Computed values

β-tin telluride was studied in GGA-PBE, where its volume equals 32.7 Å³ per atom. As measured, SnTe (Fm-3m) has a volume of 31.55 Å³/atom (diffraction).
alpha-germanium telluride (R3m) (+1% isotropic strain within the (11-20) plane) was studied in CHGNet 0.3.0 (machine-learned potential), where its lowest optical phonon at the zone centre (negative if imaginary) equals 40.49 cm⁻¹.
W7Nb (Pm-3) was studied in GGA-PBEsol, where its calculated band gap equals 0.00 eV.
Within r²SCAN, PoTe (P-3m1) is found to have a density of 7.81 g/cm³, an energy above competing phases of 63 meV/atom, a cohesive energy of 2.17 eV/atom and a states at Fermi level of 0.01 per eV per atom.
Within DFT-LDA, zinc-blende indium phosphide (+1% strain applied along the [111] axis) is found to have a lowest optical phonon at the zone centre (negative if imaginary) of 306.1 cm⁻¹.
CsTi2Sb2H (P4/mmm) was studied in GGA-PBEsol, where its net moment equals 0.00 μB per atom.
Within GGA-PBEsol, B2 IrAl (Pm-3m) (at 4 GPa) is found to have an electron-phonon coupling constant λ of 0.098 and an electrons' mean free path at 300 K of 118.5 nm.
Within r2SCAN, from the optical spectrum, PbNbS2 (P63/mmc) is found to have a plasma energy of the free electrons of 4.47 eV.
Rb2CuFeF6 (I4/mmm) was studied in r2SCAN+U, where its energy of formation equals -2.56 eV per atom.
rhombohedral yttrium oxyfluoride was studied in r²SCAN, where its volume equals 13.1 Å³ per atom. Experimentally, it has a volume of 13.10 Å³/atom (diffraction).
Within r2SCAN+rVV10, barium hydroxychloride (Pnma) is found to have an energy of formation of -2.41 eV per atom. Experiment gives Ba(OH)Cl (phase not stated) a formation enthalpy of -2.3636 eV/atom (298 K).
Within PET-MAD-S 1.6 (machine-learned potential), rock-salt TiC (Fm-3m) is found to have a volume of 10.3 Å³ per atom. In the lab, it shows a volume of 10.13 Å³/atom (diffraction).
Within linear response in PBEsol, B2 MgAg (Pm-3m) is found to have an electron-phonon coupling λ of 0.23.
Cu3Al2InO6 (C2/m) was studied in GGA-PBEsol, where its static permittivity equals 9.4.
TiReTc2 (P4/mmm) was studied in GGA-PBE, where its net moment equals 0.00 μB per atom.
NaZn4N3 (R-3m) was studied in r2SCANh, where its net moment equals 0.00 μB per atom.
Y3Au3Bi2Sb2 (I213) was studied in a learned potential, at 300 K with vibrations, on a structure that the potential relaxed and DFT didn't, where its volume at 300 K with vibrations by a learned potential equals 24.45 Å³ per atom.
CaZn2P2 (P-3m1) was studied in GGA-PBEsol, where its calculated smallest direct gap equals 1.024 eV.
Within r2SCAN+rVV10, Li2HfI6 (R-3) is found to have a net moment of 0.00 μB per atom.
cubic lithium antimonide (-1.5% strain applied along the [111] axis) was studied in SCAN, where its calculated band gap equals 0.98 eV. Measurements on unstrained Li3Sb (β, Fm-3m) find a band gap of 1.25 eV.
Ra2BiCoO6 (I4/mmm) was studied in r2SCAN+U, where its largest atomic moment equals 2.82 μB, its magnetisation equals 0.00 T and its lead of parallel spins over the best other order equals -106 meV per magnetic atom.
Within DFT-LDA, A15 V3Si (Pm-3n) is found to have a density of states within about 0.2 eV of the Fermi level of 1.527 states/eV per atom.
The S_P defect (site 2 of 2) in B5P3As2 (Imm2) (substitution level 1/9) was studied in GFN1-xTB (tight binding), where its calculated gap between filled and empty levels equals 0.000 eV.
Within GGA-PBEsol, MoPt2Si3 (Pmc21) is found to have a lattice constant a of 3.487 Å, a lattice constant b of 9.137 Å, a lattice constant c of 5.463 Å, a density of 10.88 g/cm³, a mean distance to the nearest neighbour of 2.432 Å and a shortest distance from Mo to its first shell of neighbours of 2.517 Å. Measurements on it find a = 3.484, b = 9.151, c = 5.482 Å (293 K, diffraction, on the paper's own axes).